Calculated properties

| Compound | Space group | Case | Theory | Result | observed |
|---|---|---|---|---|---|
| tetragonal Cs2PoCl2Br4 | #139 | substitutional S impurity at the Br site (S_Br), 1 of 16 replaced | HSE06 hybrid DFT | lattice constant a 7.862 Å; lattice constant c 11.30 Å; mean distance from the doped site to its nearest neighbour 2.571 Å; change in volume per atom -0.028 % | - |
| Sb4O2S2TeSe | Cm | - | r²SCAN+D3(BJ) | lattice constant a 11.53 Å; lattice constant b 4.101 Å; lattice constant c 10.39 Å; density 5.496 g/cm³; mean distance to the nearest neighbour 2.328 Å; β of the conventional cell 103.7 ° | - |
| CaAl2As2 | R-3m | - | r2SCAN meta-GGA | lattice constant a 3.976 Å; lattice constant c 25.51 Å; density 3.478 g/cm³; mean distance to the nearest neighbour 2.615 Å | - |
| cubic NiS2 | - | - | OFR2 | lattice constant a 5.610 Å | a = 5.687 Å |
| IrSnTe | P21/c | - | r2SCAN meta-GGA | lattice constant a 6.701 Å; lattice constant b 6.607 Å; lattice constant c 6.751 Å; density 10.70 g/cm³; mean distance to the nearest neighbour 2.639 Å; β of the conventional cell 114.4 ° | - |
| rhombohedral KCN | #160 | under 10 GPa pressure | HSE06 hybrid DFT | lattice constant a 4.823 Å; lattice constant c 6.726 Å; density 2.394 g/cm³; mean distance to the nearest neighbour 1.681 Å; shortest distance from K to its first shell of neighbours 2.711 Å; longest distance from K to its first shell of neighbours 2.850 Å | KCN (cubic, Fm-3m) at ambient pressure: density 1.52 g/cm³ (298 K) |
| Ti2Ag | I4/mmm | - | SCAN | lattice constant a 2.944 Å; lattice constant c 11.682 Å | a = 2.95 Å (MoSi2 type (C11b)) |
| orthorhombic PtLaMg2 | #63 | substitutional Li impurity at the Mg site (Li_Mg), 1 of 12 replaced | r2SCAN meta-GGA | lattice constant a 4.281 Å; lattice constant b 10.47 Å; lattice constant c 8.337 Å; mean distance from the doped site to its 12 nearest neighbours 3.200 Å; change in volume per atom -0.423 % | - |
| Pd3Bi2S2 | I213 | - | r2SCAN meta-GGA | lattice constant a 8.390 Å | a = 8.303 Å (293 K, X-ray powder diffraction) |
| monoclinic SnGeS3 | #14 | - | r²SCAN+rVV10 | lattice constant a 7.285 Å; lattice constant b 10.11 Å; lattice constant c 6.855 Å; density 3.919 g/cm³; mean distance to the nearest neighbour 2.297 Å; β of the conventional cell 105.1 ° | b = 10.22, c = 6.873 Å (on the paper's own axes), density 3.879 g/cm³ (monoclinic, calculated from X-ray cell) |
| CrB-type NiB | - | substitutional C impurity at the B site (C_B), 8.33% C-doped | r2SCAN meta-GGA | lattice constant a 2.985 Å; lattice constant b 7.275 Å; lattice constant c 2.918 Å; mean distance from the doped site to its 2 nearest neighbours 1.607 Å; change in volume per atom 0.250 % | - |
| monoclinic SnCd4GeO8 | #12 | - | HSE06 hybrid DFT | lattice constant a 11.24 Å; lattice constant b 6.361 Å; lattice constant c 6.267 Å; density 6.851 g/cm³; mean distance to the nearest neighbour 2.022 Å; β of the conventional cell 123.7 ° | - |